DFT results

NaTlSe (P4/nmm) by r²SCAN, of the electrons alone, at long wavelengths => refr. index 2.723, n$_{max}$ − n$_{min}$ 0.142
BaZnS2 (I-42d) by r²SCAN => volume per atom 24.9 Å³ per atom
SrAl$_2$ (Fd-3m), same cell size and shape as SrRh$_2$ by GGA-PBEsol => calculated band gap 0.00 eV
Ba3La2Ti3O12 (R3), no spin by r²SCAN+U => formation energy from the elements -3.47 eV/atom
TlPd$_2$S$_3$ (R-3m) by HSE06 => calculated band gap 1.22 eV
antifluorite Na$_2$Te by GGA-PBEsol => lowest zone-center optical phonon frequency (negative if imaginary) 136.7 cm-1
BiSbSeTe$_2$, isolated sheet by HSE06@PBE (remark: doubtful) => ionization potential 5.05 eV
B2 CoAl, (001) biaxial strain, ε = +1.6% by r²SCAN => ρλ perpendicular to the c-axis 17.89 10⁻¹⁶ Ω m², c-axis resistivity–mean free path product 22.07 10⁻¹⁶ Ω m², strain energy 6.882 meV per atom, mean in-plane stress (negative in compression) 5.890 GPa
Sr$_2$GaOsO$_6$ (P4/mmm) by HSE06 => calculated E$_g$^dir 2.58 eV, D$_{calc}$ 7.36 g/cm³
YCuS$_2$ (Pnma) by r²SCAN => magnetic moment per atom 0.00 μ_B/atom
IrP (P6$_3$/mmc), ISPIN = 1 by GGA-PBE => calculated band gap 0.00 eV
Cs4Cu3F8 (I4/mmm) by GGA-PBE => largest atom-resolved magnetic moment 0.61 Bohr magnetons, magnetization 0.00 T, magnetic energy difference ΔE = E$_{other}$ − E$_{FM}$ (lowest-energy other order) -1 meV per magnetic atom
KFeF$_5$ (P4/mmm) by r²SCAN linear response, mean field => mean-field Néel temperature T_N from linear-response theory 366 K
Mg$_2$ZnO$_3$ (P-6m2), Ga substitutional on Zn (Ga$_\text{Zn}$), 1 of 6 replaced by LDA => calculated largest spacing between adjacent energy levels near the Fermi level 1.736 eV, calculated energy separation between the highest filled and lowest empty states 0.000 eV
SrCoSi$_3$ (I4mm), compare: mixture by GGA-PBE => equilibrium volume V$_0$ (GGA-PBE) 17.02 Å³ per atom, formation energy (DFT-PBE) -0.412 eV/atom
InAlF$_6$ (R-3) by HSE06 => calculated band gap 7.74 eV
Tl$_2$ZnSiTe$_4$ (I-42m) by HSE06 => calculated E$_g$^dir 0.88 eV
CsPbF3 (R3c) by at 0 K, r²SCAN => maximum r$_{ij}$^S 9.39 pm/V, clamped n³r along the optimal direction 43.5 pm/V, max. n³r^S/ε (ε parallel to the field) 3.25 pm/V
PdCl$_2$ (R-3m) by r²SCAN+rVV10 => volume per atom 21.8 Å³ per atom; vs measured: PdCl2 (Pnnm): volume = 23.33 Å³/atom (diffraction)
In$_4$P$_2$AsSb (P-42m) by GGA-PBEsol (remark: without LO-TO splitting) => highest phonon wavenumber at q = 0 (without LO–TO splitting) 291 cm-1
Rb2MnCl5 (P4/mmm) by r²SCAN+U+rVV10 => D$_{calc}$ 2.84 g/cm³
MgAg$_8$Sb (P4/m) by r²SCAN => solar-weighted absorptance of a planar surface 24 %, plasmonic FOM (−Re ε/Im ε) at 633 nm 1.20, reflectivity R(λ = 633 nm) 76 %, luminous transmittance in daylight (10 nm film) 30 %, 633 nm reflectivity contrast between light polarizations 6 points, ratio of the second-largest to the largest principal plasma energy 1
NiCoMn$_2$O$_6$ (R3) by PET-OMat, quasi-harmonic to first order (on a structure that the potential relaxed and DFT didn't) => direction-averaged linear CTE at 300 K (MLIP) 8.2 ppm/°C, MLIP-predicted mean CLTE, 300 K to 1000 K 10.0 ppm/°C, linear thermal expansion coefficient along the a axis at 300 K from a machine-learning potential 10.6 ppm/°C, α$_b$ (300 K, MLIP) 10.6 ppm/°C, thermal expansion coefficient along the c axis at 300 K from a machine-learned potential 3.2 ppm/°C
PtSbSe (P2$_1$3) by r²SCAN => volume per atom 21.7 Å³ per atom
Sn$_2$GeSi (P-4m2), +3% [001] uniaxial strain by B3LYP => calculated band gap 0.82 eV
Ac$_2$NiTcO$_6$ (P4/mmm), j: 0.93, double counting: following, kelvin: 600 by PBEsol+DMFT at 600 K with J = 0.93 eV and no U on the anions, paramagnetic => paramagnetic DMFT band gap 0.3 eV, largest long-lived local moment along one axis in paramagnetic DMFT 2.5 Bohr magnetons, largest DMFT instantaneous local moment m$_{inst}$ along the spin quantisation axis 2.75 Bohr magnetons
SrPb (P4/mmm) by GGA-PBE => average DOS within approximately ±0.4 eV of the Fermi level 0.488 states/eV per atom
TiVO$_2$ (R-3m) by r²SCAN => K$_0$ 197 GPa
NaYMgSb$_2$ (P3m1) by r²SCAN+rVV10 (remark: without LO-TO splitting) => highest phonon wavenumber at q = 0 (without LO–TO splitting) 226 cm-1
paraelectric SbSI by r²SCAN, averaged at 300 K => avg. m$_h$* 0.96 mₑ
LiMnBO3 (P-6) by GGA-PBEsol => D$_{calc}$ 3.39 g/cm³
K2LiIrO6 (Fm-3m) by r²SCAN => D$_{calc}$ 4.87 g/cm³, atomization energy per atom 3.89 eV/atom